Calculated properties

According to GFN1-xTB (tight binding), omega-phase Ti (+0.75% uniaxial strain parallel to [0001]) has a lowest zone-center optical phonon frequency (negative if imaginary) of -46.04 cm-1.
At the hybrid DFT (HSE06) level, a (11-20)-oriented surface of AgAlS2 (R-3m) (12.3 Å thick) shows a surface electron affinity (EA) of 3.76 eV.
According to MACE-MPA-0 (machine-learned potential), Ta3CdN (Cmcm) (remark: without LO-TO splitting) has a highest phonon wavenumber at q = 0 (without LO–TO splitting) of 516 cm-1.
At the r²SCAN+U level, h-DyMnO3 shows an atomic volume of 12.4 Å³ per atom. In experiments on DyMnO3 (P63cm), the volume is 12.64 Å³/atom (diffraction).